Computed values

crystal & space group & case & method & remark & result & experimental value \\
\hline
tin diselenide (SnSe2) & No. 166 & temperature: 300, bands: hse06, carriers: electrons, doping: 19 & derived from HSE06+D3 and from r2SCAN's bands fitted to HSE06's (with spin-orbit coupling) & - & computed SOC-corrected band gap 0.77 eV & SnSe2 (trigonal, P-3m1): band gap = 0.97 eV \\
CaSnTe2 & No. 166 & temperature: 300, carriers: holes, doping: 19 & r2SCAN's bands with HSE06's correction to the gap (with spin-orbit coupling) & - & computed SOC-corrected band gap 1.29 eV & - \\
double perovskite Ba2ScTaO6 & Fm-3m & temperature: 300, carriers: electrons, doping: 19 & r2SCAN's bands with HSE06's correction to the gap (with spin-orbit coupling) & - & computed SOC-corrected band gap 4.63 eV & band gap = 4.66 eV (powder, diffuse reflectance) \\
thulium oxysulfide (Tm2O2S) & No. 164 & - & r2SCAN's bands with HSE06's correction to the gap (with spin-orbit coupling) & 4f levels left out & computed SOC-corrected band gap 4.08 eV & - \\
LuHI2 & R3m & temperature: 300, carriers: holes, doping: 19 & r2SCAN's bands with HSE06's correction to the gap (with spin-orbit coupling) & - & computed SOC-corrected band gap 3.57 eV & - \\
AgAlTe2 & P-4m2 & temperature: 300, carriers: holes, doping: 19 & derived from HSE06 and from r2SCAN's bands with HSE06's correction to the gap (with spin-orbit coupling) & - & computed SOC-corrected band gap 1.29 eV & AgAlTe2 (chalcopyrite, I-42d): band gap = 2.2 eV \\
RbBrCl & No. 139 & - & derived from HSE06 and from r2SCAN's bands with HSE06's correction to the gap (with spin-orbit coupling) & - & computed SOC-corrected band gap 3.21 eV & - \\
Ba2OTe & No. 129 & gap: HSE06, wavelength: 589, thickness: 500 & HSE06 (with r2SCAN's spin-orbit coupling added) & - & computed SOC-corrected band gap 2.42 eV; computed lowest direct gap minus fundamental gap (SOC included) 0.00 eV & band gap = 2.93 eV (single crystal, optical absorption edge) \\